Within LDA, ZB GaAs (uniaxial [110] strain of -1.2%) is found to have a strain energy of 1.215 meV per atom and a σ$_{uniaxial}$ (tensile > 0) of -1.475 GPa.
Within rSCAN, SnGe$_2$SeTe$_2$ (P3m1) (remark: doubtful) is found to have a harmonic average of the effective mass of holes over crystal directions of 0.119 m_0.
Within r2SCAN, Li$_2$VO$_3$(OH) (Pmn2$_1$) is found to have a net magnetic moment μ of 0.00 μ_B/atom.
Within r2SCAN, KCoO2 (P4/nmm) is found to have a ρ of 3.81 g/cm³, a formation energy ΔE$_{cp}$ relative to the most competing phases of -12 meV per atom and a cohesive energy of 4.28 eV atom⁻¹. When it is measured, the density is 3.65 g/cm³ (tetragonal, powder, directly measured, not X-ray density).
Within PBEsol, a LiGaS$_2$(010) slab (Pna2$_1$) (film 7.9 angstroms in thickness) is found to have an average nearest-neighbor distance ⟨d$_{NN}$⟩ of 2.271 Å, a vertical distance between the film's topmost and bottommost nuclei of 6.548 Å and a smallest interatomic separation of 2.154 Å.
RbPtCrF$_6$ (F$\bar{4}$3m) was studied in r2SCAN+U, where its ρ equals 5.26 g/cm³ and its formation energy ΔE$_{cp}$ relative to the most competing phases equals 229 meV per atom.
Within r2SCAN, NaAuF$_4$ (I4/mcm) (temperature: 300) is found to have a four-phonon scattering rate of heat-carrying phonons normalized to their total rate at 300 K (Boltzmann equation, r2SCAN functional) of 20 %.
β-PdCu (+3% biaxial strain parallel to (110)) was studied in PBE, where its cell volume per atom equals 14.1 Å^3/atom. Measurements on unstrained PdCu (Pm-3m) find a volume of 13.34 Å³/atom (diffraction).
Within r2SCAN+rVV10 with independent particles and HSE06's gap, where absorption reaches 1 per μm, ordered NaZnAs$_{0.5}$P$_{0.5}$ (P$\bar{6}$m2) is found to have a photon energy at which the absorption coefficient reaches 1 μm⁻¹ of 1.64 eV.
Within r2SCAN, Cs$_3$Tl$_3$WO$_6$ (R3) is found to have a net magnetic moment μ of 0.00 μ_B/atom.
Within WC, ZnSe (P6$_3$/mmc) (remark: doubtful: it includes the strain energy of another functional's geometry) is found to have a total energy per atom referenced to the wurtzite (B4) structure of 267.4 meV per atom.
MgIn$_2$SnAs$_4$ (I$\bar{4}$2m) was studied in r2SCAN+rVV10, where its ρ equals 5.03 g/cm³, its formation energy ΔE$_{cp}$ relative to the most competing phases equals 0 meV per atom and its cohesive energy equals 3.23 eV atom⁻¹.